Computed values

compound & symmetry & functional & result & lab value \\
\hline
MgMnGaO$_4$ & P4$_1$22 & r2SCAN+U & largest spin moment within a sphere 3.37 μB; best other order less best altermagnet -2.3 meV per magnetic atom & - \\
LaYRu$_4$ & R3m & r2SCAN & largest spin moment within a sphere 0.23 μB & - \\
BaMn2As2 & I4/mmm & r2SCAN & largest spin moment within a sphere 3.94 μB & ordered moment 3.88 μB (tetragonal ThCr2Si2-type, for Mn, 10 K, neutron powder diffraction) \\
EuAuSn & Imm2 & r2SCAN & largest spin moment within a sphere 6.85 μB & - \\
Ti$_4$CrZn$_3$ & P4/mmm & r2SCAN & largest spin moment within a sphere 1.55 μB & - \\
Co2O3F & Cmce & r2SCAN+U & largest spin moment within a sphere 2.84 μB; best other order less best altermagnet -69 meV per magnetic atom & - \\
K$_2$CuF$_5$ & P4/mmm & r2SCAN & largest spin moment within a sphere 1.14 μB & - \\
C$_4$H$_{12}$Co$_2$N$_2$O$_8$P$_2$ & P-1 & r2SCAN+U+rVV10 & largest spin moment within a sphere 2.50 μB & - \\
MnRhPdIn & I-4m2 & r2SCAN & largest spin moment within a sphere 4.12 μB & - \\
K$_3$Co$_2$F$_7$ & C2 & r2SCAN+U & largest spin moment within a sphere 2.62 μB; best other order less best altermagnet -34 meV per magnetic atom & - \\
HfCr$_6$Ge$_6$ & Amm2 & r2SCAN & largest spin moment within a sphere 2.48 μB & - \\
Y$_3$Fe$_2$Si$_4$ & C2/m & r2SCAN & largest spin moment within a sphere 2.09 μB & - \\
NiAs-type vanadium phosphide & - & r2SCAN & largest spin moment within a sphere 1.14 μB; best other order less best altermagnet -103 meV per magnetic atom & - \\
MoMnRh$_6$ & P4/mmm & r2SCAN & largest spin moment within a sphere 3.87 μB & - \\
Nb$_2$Mn$_3$Co & P6$_3$/mmc & r2SCAN & largest spin moment within a sphere 2.76 μB; best other order less best altermagnet -72 meV per magnetic atom & - \\
VIr & Cmmm & r2SCAN & largest spin moment within a sphere 0.57 μB & - \\
Ta2FeGa3 & P63/mmc & r2SCAN & largest spin moment within a sphere 2.27 μB; mean spin splitting in the top 1 eV of filled states 0.059 eV; mean spin splitting in the bottom 1 eV of empty states 0.060 eV; largest spin polarisation of a current 0.0 %; best other order less best altermagnet 26 meV per magnetic atom & - \\
BaCuCmTe$_3$ & Cmcm & r2SCAN+rVV10 & largest spin moment within a sphere 6.80 μB; mean spin splitting in the top 1 eV of filled states 0.020 eV; mean spin splitting in the bottom 1 eV of empty states 0.007 eV; best other order less best altermagnet -0.2 meV per magnetic atom & - \\
Cu4W3MoO16 & P1 & r2SCAN+U & largest spin moment within a sphere 0.73 μB & - \\
OsSe$_2$Cl$_{12}$ & Fdd2 & r2SCAN+rVV10 & largest spin moment within a sphere 1.15 μB; mean spin splitting in the top 1 eV of filled states 0.031 eV; mean spin splitting in the bottom 1 eV of empty states 0.018 eV; best other order less best altermagnet -0.1 meV per magnetic atom & - \\
Ba$_4$LuIr$_3$O$_{12}$ & R-3m & r2SCAN & largest spin moment within a sphere 0.45 μB & - \\
SrMg$_2$MnSe$_4$ & Cmcm & r2SCAN & largest spin moment within a sphere 4.09 μB & - \\
dicobalt nitride & P-31m & r2SCAN & largest spin moment within a sphere 0.98 μB & - \\
WMo$_2$Br$_{12}$ & P-31m & r2SCAN+U+rVV10 & largest spin moment within a sphere 2.29 μB & - \\
Cs2MnTe2 & Ibam & r2SCAN+rVV10 & largest spin moment within a sphere 4.33 μB & - \\
FeRuO4 & I41md & r2SCAN+U & largest spin moment within a sphere 3.89 μB; mean spin splitting in the top 1 eV of filled states 0.140 eV; mean spin splitting in the bottom 1 eV of empty states 0.060 eV; best other order less best altermagnet 38 meV per magnetic atom & - \\
Ni$_5$(TeO$_3$)$_4$Br$_2$ & C2/c & r2SCAN+U+rVV10 & largest spin moment within a sphere 1.70 μB; best other order less best altermagnet -3.1 meV per magnetic atom & - \\
NaPd(SO$_4$)$_2$ & C2/m & r2SCAN & largest spin moment within a sphere 0.62 μB & - \\
Bi$_2$MnF$_8$ & C2/m & r2SCAN+U & largest spin moment within a sphere 4.35 μB & - \\
YMnSi2 & Cmcm & r2SCAN & largest spin moment within a sphere 2.27 μB & - \\
cesium copper trichloride & C2/c & r2SCAN+U+rVV10 & largest spin moment within a sphere 0.60 μB; best other order less best altermagnet -9.1 meV per magnetic atom & CsCuCl3 (phase not stated): ordered moment 0.58 μB (for Cu, 4.2 K, neutron diffraction) \\
monoclinic potassium calcium uranium selenide K₃Ca₂USe₆ & C2/m & r2SCAN+rVV10 & largest spin moment within a sphere 1.35 μB & - \\